First-principles data

Cs2CaCd2S4 in C2/m, -2.4% uniaxial strain along [100] | HSE | calculated minimum direct band gap 2.988 eV
tetragonal TiCoGa$_5$ in P4/mmm | r²SCAN (remark: metallic, and in good metals electrons carry most of the heat) | Wiedemann–Franz electronic thermal conductivity at 300 K 38 W/m·K | K/G 2.04 | longitudinal wave velocity 5.29 km s⁻¹ | transverse speed of sound 2.88 km s⁻¹ | Debye velocity 3.21 km s⁻¹ | Debye characteristic temperature 388 K | minimum phonon thermal conductivity 1.0 W/m·K
monoclinic CaZn(TeO$_3$)$_2$ in C2/c | HSE | high-frequency dielectric constant ε$_∞$ 3.25 | refraction index 1.80 | birefringence Δn 0.081 | normal-incidence reflectance below the band gap 0.082 | high-frequency polarizability α$_∞$ 17.2 Å³ per formula unit
tetragonal NiAu$_2$ in I4/mmm | r²SCAN | ρ × λ (worst axis) 12.1 ×10⁻¹⁶ Ω m²
rhombohedral YRh$_{12}$B$_6$ in R$\bar{3}$m | r²SCAN | unscreened free-carrier plasma energy ħω_p 3.19 eV | minimum Drude plasma frequency over polarization directions 3.09 eV | lowest volume plasmon energy E$_p$ 20.48 eV | plasmonic quality factor −ε$_1$/ε$_2$ at 633 nm 0.12 | α$_s$ (opaque sample) 38 % | T$_{lum}$ (film thickness 10 nm) 18 %
triclinic C$_{14}$H$_{10}$Al$_2$Cl$_4$O$_4$ in P$\bar{1}$ | r2SCAN+D3(BJ) | atomic volume 13.0 Å^3/atom; vs lab value: volume = 13.42 Å³/atom (100 K, diffraction)
orthorhombic ZnSb | r2SCAN+rVV10 | electron DOS mass m$_{de}$ 0.11 mₑ | conduction-band effective DOS at 300 K 8.7e+17 cm^-3 | energy difference between the first and second conduction bands 0.63 eV | hole effective mass 0.24 mₑ | hole DOS mass m$_{dh}$ 0.45 mₑ | hole effective density of states (Nv) at 300 K 7.5e+18 cm^-3; vs lab value: hole mass = 0.53 m_e (orthorhombic)
tetragonal Hf$_4$NbZn$_5$ in P4/mmm | r²SCAN | Nb-site μ$_{spin}$ magnitude (incl. SOC) 0.31 μB
triclinic Ni$_2$RhSe$_2$ in P$\bar{1}$ | r²SCAN | density of states at the Fermi level 0.49 per eV per atom
YHfRu2 in P4/mmm | r²SCAN | Drude plasma energy ħΩ_p 5.75 eV | root-mean-square Fermi velocity 7.66 ×10⁵ m/s | ρλ 11.8 ×10⁻¹⁶ Ω m² | smallest principal plasma frequency 5.61 eV | maximum plasma frequency 5.82 eV | ρλ product along the best axis 11.5 ×10⁻¹⁶ Ω m²
Nd3TiSb5 in P63/mcm | r2SCAN+rVV10 | electric field gradient (EFG) V$_{zz}$ at titanium nuclei -4.24 ×10²¹ V/m² | electric field gradient asymmetry η at the titanium nucleus 0.00 | Ti quadrupolar coupling constant C$_Q$ (absolute value) 25.3 MHz | highest NQR transition frequency for Ti 5.43 MHz
NaAlI4 in Pnma | r2SCAN+rVV10 | mean Na on-site force constant 18 N/m | mean Al on-site force constant 163 N/m | mean I on-site force constant 62 N/m
tetragonal LaRh$_2$B$_2$N in I4/mmm, neutral B on the Rh site (B$_{\mathrm{Rh}}$), 30-atom cell, from the pure elements | HSE (remark: doubtful: it includes the strain energy of another functional's geometry) | E$_{form}$ 4.11 eV
tetragonal Ba$_2$Sr$_2$Cd$_4$Si$_3$Ge in I4mm | GGA-PBEsol | electronic DOS in a window of about ±0.4 eV centered on the Fermi energy 0.265 states/eV per atom | G$_{Hill}$ 27.54 GPa | Young's modulus (Voigt–Reuss–Hill average) 68.12 GPa | elastic stiffness constant C$_{11}$ 86.57 GPa | elastic stiffness constant C$_{12}$ 16.39 GPa | elastic stiffness constant C$_{13}$ 28.42 GPa
tetragonal La$_2$Cu$_4$InGe$_3$ in P$\bar{4}$m2 | r²SCAN | atomic volume 18.8 Å^3/atom
CuAgZn2 in P4/mmm | r²SCAN | shear modulus 38.3 GPa | Young's modulus of elasticity 104 GPa | Poisson ratio 0.36 | theoretical density 8.98 g cm⁻³ | modulus of hydrostatic compression 119 GPa | Ranganathan–Ostoja-Starzewski anisotropy index 4.4
orthorhombic C$_2$H$_6$Br$_3$InSe in Pnma | r2SCAN+rVV10 | CBM effective mass 2.00 mₑ
rhombohedral CuMnTeS in R3m, at 300 K | r²SCAN (remark: metallic, and in good metals electrons carry most of the heat; the lattice part leaves out scattering by electrons, so may be too high) | lattice thermal conductivity 5.7 W/m·K | lattice thermal conductivity κ$_l$ in the absence of isotopic disorder 5.8 W/m·K | polycrystalline lattice thermal conductivity (100 nm grain size) 3.2 W/m·K | thermal diffusivity of the lattice 3.4 mm²/s | heat capacity at constant volume (C$_v$) 1.68 MJ/(m³ K) | heat-capacity-weighted phonon–phonon linewidth in per cent of frequency 1.9
RhNiCu in P3m1 | r²SCAN | net magnetic moment μ 0.44 μ_B/atom
tetragonal Y$_2$AgAl in P4/mmm | r²SCAN | ε$_2$^inter(0.5 eV) 21 | ε$_2$^inter(0.75 eV) 23 | ε$_2$^inter(1 eV) 23 | ε$_2$^inter(1.25 eV) 29 | ε$_2$^inter(1.5 eV) 25 | ε$_2$^inter(2 eV) 22
monoclinic Pt$_7$In$_3$ in C2/m | r²SCAN | ε$_2$^inter(3 eV) 12 | ε$_2$^inter(5 eV) 6.8
orthorhombic FeNi$_{12}$Rh$_5$ in Cmmm | r²SCAN | ρ × λ (worst axis) 11.4 ×10⁻¹⁶ Ω m² | degree of spin polarization of the current 41 %
trigonal KPbBiCl$_6$ in P$\bar{3}$1c | r2SCAN+rVV10 | electric field gradient (EFG) V$_{zz}$ at potassium nuclei 0.41 ×10²¹ V/m² | electric field gradient asymmetry η at the potassium nucleus 0.00 | K quadrupolar coupling constant C$_Q$ (absolute value) 0.593 MHz | highest NQR transition frequency for K 0.296 MHz | electric field gradient (EFG) V$_{zz}$ at lead nuclei 5.88 ×10²¹ V/m² | electric field gradient asymmetry η at the lead nucleus 0.00
rhombohedral ordered GeTe$_{0.75}$Se$_{0.25}$ in R3m | r²SCAN | thermal expansion contribution to the band gap temperature coefficient at 300 K -0.02 meV/K | thermal-expansion term of the zero-point band-gap renormalisation -4 meV | thermal expansion contribution to the band gap renormalization at 300 K (including zero-point expansion) -7 meV